barium hexafluorostannate in Fm-3m by r2SCAN meta-GGA -> computed band gap 6.82 eV
YCo3B2 in P6/mmm by optB86b-vdW -> volume 10.7 Å³ per atom [measured: volume 11.11 Å³/atom (diffraction)]
Nb2WAu2 in I4/mmm by r2SCAN meta-GGA -> volume 17.2 Å³ per atom
Ge3F8 in P21/c, O_F, site multiplicity 4, Wyckoff letter e, coordinates 0.02 0.56 0.36 by r2SCAN+rVV10 with HSE06 band edges -> zero phonon line (electron capture at charge 0) 3.50 eV, relaxation energy (electron capture at charge 0) 1.70 eV, mean phonon energy (electron capture at charge 0) 56 meV, classical barrier to nonradiative capture (electron capture at charge 0) 0.48 eV, emission peak if radiative (electron capture at charge 0) 1.80 eV, emission width at 300 K (electron capture at charge 0) 0.81 eV
zinc silicon nitride in I-42d, +2.4% equibiaxial strain in (001), other strain components zero by HSE06 hybrid DFT -> computed smallest direct gap 4.556 eV
Sr3YIrO6 in R-3c by r2SCAN meta-GGA -> band edge's slope at 300 K (conduction edge at a fixed lattice) -0.56 meV/K, band edge's zero point shift (conduction edge at a fixed lattice) -276 meV, band edge's shift at 300 K (conduction edge at a fixed lattice) -361 meV
Sc(NH3)Cl3 in P-1 by r2SCAN+rVV10 and r2SCAN -> electron Frohlich coupling 7.03, mean longitudinal polar phonon 37 meV
RhPdPt2 in P4/mmm by r2SCAN+SOC -> magnetic anisotropy constant 7.00 MJ/m³, magnetic anisotropy energy 1.3 meV per magnetic atom, magnetic anisotropy field 45 T, magnetic hardness parameter 7.60, bound on the energy product 30 kJ/m³, spin magnetisation 0.39 T
K2TiRuO6 in Amm2 by GGA-PBEsol -> lowest optical phonon at the zone centre (negative if imaginary) 76.45 cm⁻¹
BaSi(PO4)2 in C2/m by r2SCAN meta-GGA -> field gradient Vzz (Ba) -9.12 ×10²¹ V/m², field gradient's asymmetry (Ba) 0.35, quadrupole coupling size (Ba) 52.0 MHz, highest NQR line (Ba) 26.5 MHz, field gradient Vzz (Si) -1.26 ×10²¹ V/m², field gradient's asymmetry (Si) 0.46
AgIn2SbTe2 in Cmc21 by r2SCAN+rVV10 and r2SCAN (remark: signs depend on the cell's orientation) -> piezoelectric strain coefficient (d15) -3.7 pC/N, piezoelectric strain coefficient (d24) 8.0 pC/N, piezoelectric strain coefficient (d31) -0.8 pC/N, piezoelectric strain coefficient (d32) -0.4 pC/N, piezoelectric strain coefficient (d33) -2.1 pC/N
NaAuBaTeSe in P2 by r2SCAN meta-GGA -> shortest distance from Na to its first shell of neighbours 3.034 Å, longest distance from Na to its first shell of neighbours 3.332 Å
LaPd2Si2 in I4/mmm by r2SCAN meta-GGA -> volume 18.3 Å³ per atom
Ti6NbZn in P4/mmm by r2SCAN meta-GGA -> shear modulus 33.6 GPa, Young's modulus 90.8 GPa, Poisson ratio 0.35, density 5.45 g/cm³, hydrostatic bulk modulus 102 GPa, universal anisotropy index 1.5
AuAlTe in C2/m by r2SCAN+SOC (remark: The undoped crystal's own electrons and holes change the coefficient by 10 μV/K or more up to 10²⁰ per cm³ at 300 K, up to 10²⁰ at 600 K and up to 10²⁰ at 900 K, and the second set's often at heavier doping and lower temperature too. Those values, of which some even have their sign reversed, hang on the overlap, and on giving electrons and holes the same relaxation time. r2SCAN can close a real gap. HSE06 gives these bands no gap) -> undoped Seebeck coefficient (best conducting, 300 K) 1 μV/K, undoped Seebeck coefficient (best conducting, 600 K) 4 μV/K, undoped Seebeck coefficient (best conducting, 900 K) 12 μV/K, undoped Seebeck coefficient (second, 300 K) 6 μV/K, undoped Seebeck coefficient (second, 600 K) 16 μV/K, undoped Seebeck coefficient (second, 900 K) 25 μV/K
YMoN3 in Ama2, (010) biaxial strain, ε = -1.5% by r2SCAN meta-GGA -> computed band gap 1.21 eV
BaP2 in P21/c, conduction-band electrons by HSE06+SOC -> Seebeck coefficient at 600 K (doping 1e+18 per cm³) -510 μV/K, Seebeck coefficient at 600 K (doping 1e+19 per cm³) -314 μV/K, Seebeck coefficient at 600 K (doping 1e+20 per cm³) -139 μV/K, Seebeck coefficient at 600 K (doping 1e+21 per cm³) -68 μV/K
Ba4AuZn2 in Cmcm by r2SCAN meta-GGA -> computed band gap 0.00 eV
La6IrO12 in R-3, +3% equibiaxial strain in (0001), other strain components zero by r2SCAN meta-GGA -> onset of strong absorption (10 per μm) 1.780 eV, reflectance at 589 nm 24.67 %, refractive index at 589 nm 2.557, extinction coefficient at 589 nm 0.962, refractive index at 193 nm 2.456, extinction coefficient at 193 nm 0.910
SmCoB5O10 in P21/c by r2SCAN+U (remark: 4f levels left out) -> computed band gap 3.89 eV
Nb2S in P4/nmm, uniaxially strained by +1% along [110] by SCAN+rVV10 -> volume 17.1 Å³ per atom
YNiPb in P63mc by r2SCAN meta-GGA -> shear modulus 36 GPa, Young's modulus 95 GPa
Mg3Ir3Ga2 in Immm by r2SCAN meta-GGA -> plasma frequency 4.57 eV, rms Fermi velocity 6.40 ×10⁵ m/s, lowest plasma frequency 3.29 eV, highest plasma frequency 5.23 eV
Zr3Se in P42/n by r2SCAN meta-GGA -> resistivity times mean free path along worst axis 42.7 ×10⁻¹⁶ Ω m²